First-principles data

ordered Sc0.5Al0.5N (R-3m, No. 166), shear strain of +1.12% between the [0001] and [11-20] directions by DFT (PBEsol) => shear modulus (Hill average) 160.5 GPa, Young's modulus (Hill average) 391.4 GPa, energy relative to the unstrained cell 0.546 meV/atom, shear stress 1.609 GPa, Poisson's ratio (Hill average) 0.220
F1 I1 Tl1 (C2/m, No. 12) by rev-vdW-DF2 => computed excess of a free layer's least direct gap over its band gap 0.00 eV, depth of a free layer's highest filled level below the vacuum's 5.13 eV, step in the vacuum level across a free layer 0.00 eV, computed excess of a free layer's band gap over the crystal's -0.30 eV, net moment of a free layer 0 μB per nm²
C2 I2 La1 Y1 (Cm, No. 8), nanosheet, 2L by PBE+D3(BJ) => cleavage energy 0.26 J/m²
Mn2CoAs (I41/amd) by r2SCAN meta-GGA => density 7.15 g/cm³, cohesive energy 3.79 eV/atom, states at Fermi level 0.28 per eV per atom
Ca1 Ga1 H1 Si1 (P3m1, No. 156) by DFT (PBEsol) => elastic constant C44 41.20 GPa, Poisson's ratio (Hill average) 0.195, longitudinal speed of sound in a polycrystal 5.844 km/s, transverse speed of sound in a polycrystal 3.599 km/s, elastic Debye temperature 464.9 K
CrWO3F3 (P1) by r²SCAN+U => density 5.43 g/cm³, energy above competing phases 6 meV/atom
Cs2 O5 Zr2 (C2/m, No. 12) by r2SCAN meta-GGA => density 4.72 g/cm³, energy above competing phases 34 meV/atom, cohesive energy 5.99 eV/atom
LiScZr2O6 (Pmc21) by r2SCAN meta-GGA => density 4.73 g/cm³, cohesive energy 6.89 eV/atom
B1 Ni1 (Pnma, No. 62) by r2SCAN meta-GGA => bulk modulus 275 GPa
O3 Rb2 V1 (Cmcm, No. 63), bands: r2scan, kelvin: 600 by r²SCAN+DMFT on the frontier bands at 600 K, paramagnetic => paramagnet's gap by DMFT on the frontier bands 3.2 eV, paramagnet's lasting local moment along one axis by DMFT on the frontier bands 1 μB, instantaneous local moment along one axis by DMFT on the frontier bands 1 μB
In2 Li1 P1 S2 (I-4m2, No. 119) by r²SCAN+rVV10 => computed Kane energy of the transition across the least direct gap 4.20 eV
F5 O1 V2 (P4cc, No. 103) by r²SCAN+rVV10 => volume 13.2 Å³ per atom
CsCl-type ZrRu, external pressure of 4 GPa by DFT (PBEsol) => lattice constant a 3.211 Å, density 9.645 g/cm³, mean distance to the nearest neighbour 2.781 Å, shortest distance from Zr to its first shell of neighbours 2.781 Å, longest distance from Zr to its first shell of neighbours 2.781 Å, change in volume -1.918 %; vs expt.: ZrRu (Pm-3m) at ambient pressure: a = 3.253 Å (diffraction)
Ag3 Ba2 Ge5 (P-4m2, No. 115) by PBEsol, quasi-harmonic to first order => mean linear thermal expansion at 300 K by PBEsol 17.3 10⁻⁶/K, mean linear thermal expansion from 300 to 1000 K by PBEsol 17.8 10⁻⁶/K, mean Grüneisen parameter at 300 K by PBEsol 1.84, thermal pressure coefficient at 300 K by PBEsol 3.35 MPa/K
Cu1 O8 Sc1 W2 (P1, No. 1) by r2SCAN meta-GGA => magnetic moment 0.00 μB per atom
I1 S1 Ti1 (Pmmn, No. 59) by r²SCAN+rVV10 (remark: the magnetic order is undecided) => largest atomic moment 0.29 μB, size of the spin polarisation at Fermi level 0.0 %
Sm-type Li by PET-OMat-S (machine-learned potential) => volume 20.0 Å³ per atom; vs expt.: volume = 21.06 Å³/atom (20 K, diffraction)
Rb1 W3 (Fm-3m, No. 225) by DFT (PBEsol) => bulk modulus 170 GPa
O3 Pb1 Zr1 (Amm2, No. 38), +2.4% biaxial strain in (001), no Poisson relaxation by HSEsol => computed band gap 3.61 eV
Ca1 Ga1 H1 Sn1 (P3m1, No. 156) by DFT (PBEsol) => density 4.869 g/cm³, mean distance to the nearest neighbour 2.142 Å, lattice constant a 4.332 Å, lattice constant c 4.817 Å, mean distance from the Ca site to its 3 nearest neighbours 2.504 Å; vs expt.: a = 4.385, c = 4.968 Å (diffraction)
BaCoNi4As3 (Cmcm) by r2SCAN meta-GGA => density 7.81 g/cm³, energy above competing phases 48 meV/atom, cohesive energy 4.26 eV/atom, states at Fermi level 0.60 per eV per atom
Na2PdP2 (P21/c) by r²SCAN+rVV10 => volume 17.8 Å³ per atom
As7 Cs1 K2 P4 (P-1, No. 2) by HSE06 with spin-orbit coupling => computed band gap 2.16 eV
cinnabar-type HgSe by r²SCAN with spin-orbit coupling => Rashba coefficient of the valence edge in r2SCAN 0.31 eV Å, valley splitting of the valence edge in r2SCAN 0.000 meV